Computed values

With DFT-r2SCAN, we obtain for ZrMn2FePt4 (space group I4/mmm) a V/N of 15 A^3/atom.
Calculations on Ba3P2S8 (space group C2/c) with r2SCAN+rVV10 yield a V/N of 26 A^3/atom.
With DFT-PBE, we obtain for rocksalt HfN (+1.2% biaxial strain parallel to (110)) a V/N of 12 A^3/atom. In experiments on unstrained HfN (Fm-3m), the volume is 11.53 Å³/atom (diffraction).
Calculations on AuSb2 (space group Pa-3) (P = 8 GPa) with DFT-PBEsol yield a V/N of 23 A^3/atom. Experimentally, AuSb2 (Pa-3) at ambient pressure has a volume of 24.60 Å³/atom (diffraction).
With r2SCAN+rVV10, we obtain for Ag2TeCl6 (space group P-31m) a V/N of 25 A^3/atom.
Calculations on Sn2CuNi (space group P63/mmc) with DFT-r2SCAN yield a V/N of 18 A^3/atom.
Calculations on VTl4O5 (space group P3) (spin-unpolarized) with DFT-r2SCAN yield a V/N of 21 A^3/atom.
Calculations on Ti2Ge2SbTe (space group Pmma) with DFT-r2SCAN yield a V/N of 19 A^3/atom.
With DFT-PBE, we obtain for BaZnSb2 (space group I4/mmm) a V/N of 31 A^3/atom.
With DFT-PBE, we obtain for InPd2La2 (space group P4/mbm) a V/N of 25 A^3/atom.
With DFT-r2SCAN, we obtain for V10Sn3Si3 (space group P-62m) a V/N of 15 A^3/atom.
Calculations on GaTi2C MAX phase (space group P63/mmc) with DFT (LDA) yield a V/N of 13 A^3/atom.
Calculations on Fe2Ba3O5Br2 (space group I213) with r2SCAN+rVV10 yield a V/N of 21 A^3/atom. Experiment gives it a volume of 20.86 Å³/atom (diffraction).
Calculations on ZrScP (space group Pnma) with DFT-r2SCAN yield a V/N of 18 A^3/atom.
With DFT-r2SCAN, we obtain for rocksalt NbC (space group Fm-3m) a V/N of 11 A^3/atom. Experimentally, NbC (Fm-3m) has a volume of 11.16 Å³/atom (diffraction).
Calculations on WO3N2H4 (space group P3221) with r2SCAN+rVV10 yield a V/N of 9 A^3/atom. When WO3N2H4 (P3221) is measured, the volume is 8.96 Å³/atom (100 K, diffraction).